Calculated properties

| Formula | Space group | System | Method | Computed band gap [eV] | experiment |
|---|---|---|---|---|---|
| Ni2PdO4 | P4/mmm, tetragonal | - | r2SCAN+U | 0.00 | - |
| Co2Mn3O8 | Pmn2_1, orthorhombic | - | r2SCAN | 0.86 | - |
| Rb2C2O5 | P-1, triclinic | - | r2SCAN | 5.29 | - |
| KLuSnO4 | Pmmn, orthorhombic | - | HSE06 | 4.00 | - |
| TlCl | Fm-3m, cubic | fixed CsCl cell | PBEsol | 2.84 | unstrained TlCl (Pm-3m): band gap = 3.2 eV (single crystal, luminescence excitation spectra) |
| Pb6W2O10Br3Cl | Amm2 | +2% uniaxial strain along [001] | HSE06@PBE | 3.59 | - |
| Pd6Tl2B | P4/mmm, tetragonal | - | r2SCAN | 0.00 | - |
| Mg2Si | Fm-3m | - | HSEsol | 0.52 | band gap = 0.77 eV (antifluorite, 0 K) |
| CaAlGeH | P3m1, trigonal | - | an optimally tuned hybrid with spin-orbit coupling | 0.94 | - |
| NbCoGe | Pnma, orthorhombic | - | HSE06 | 0.00 | - |
| Cs2Cu2HfTe4 | P42/mcm | - | PBE | 1.42 | - |
| anatase TiO2 | I41/amd | at 7.5 GPa | HSE06 | 3.57 | TiO2 (anatase, I41/amd) at ambient pressure: band gap = 3.2 eV (bulk) |
| Cs2Ba3SiCl4 | Immm, orthorhombic | - | HSEsol | 0.44 | - |
| RuIrAgMo | P3m1 | on the lattice of RuIrAgCu | r2SCAN | 0.00 | - |
| La3AgSnS7 | P6_3, hexagonal | - | HSE06 | 2.96 | - |
| InCrGeS4 | P2/m, monoclinic | - | r2SCAN | 0.18 | - |
| Si2As2O | Cmc2_1, orthorhombic | - | PBEsol | 1.00 | - |
| KMg4As2P | R-3m | - | HSE06 | 1.52 | - |
| BaY2Si3O10 | P2_1/m, monoclinic | - | HSE06 | 6.67 | - |
| Hg2P2O7·2H2O | P-1, triclinic | - | G0W0 with spin-orbit coupling | 4.61 | - |
| PdNi2 (010) surface | Immm, orthorhombic | 3.5-Å-thick slab | PBEsol | 0.00 | - |
| FeF3 | R32, rhombohedral | - | r2SCAN+U | 3.93 | - |
| tetragonal BiFeO3 | - | ε_biax = -1.6% in the (001) plane | vdW-DF | 0.53 | - |
| Ba2Y5Mg6 | P4/mmm, tetragonal | - | r2SCAN | 0.00 | - |
| Pt6TiSi2 | P-62m, hexagonal | - | PBEsol | 0.00 | - |
| 2H graphite (C) | - | (0001) biaxial strain, ε∥ = +2.4%, ε⊥ = 0 | optB88-vdW | 0.00 | unstrained C (graphite, P63/mmc): band gap = 0.0 eV (0 K) |
| Ti2VCN2 | I4mm, tetragonal | fixed Ti2HfCN2 cell | PBEsol | 0.00 | - |
| Cr3Si-type Nb3Sb | - | -3.6% strain along the [001] axis, no transverse cell relaxation | PBEsol | 0.00 | unstrained Nb3Sb (A15, Pm-3n): band gap = 0 eV (a metal, no gap) |
| Ca2MgN2 | I4/mmm, tetragonal | - | HSE06 | 0.37 | - |
| HfS3 | P2_1/m, monoclinic | - | HSE06 | 1.99 | optical gap = 1.95 eV (ZrSe3 type, diffuse reflectance spectroscopy) |
| BaSi(BO3)2 | R-3, rhombohedral | - | HSE06 | 6.67 | - |
| ordered Sr0.5Ca0.5TiN2 | P4/nmm, tetragonal | - | r2SCAN | 1.17 | - |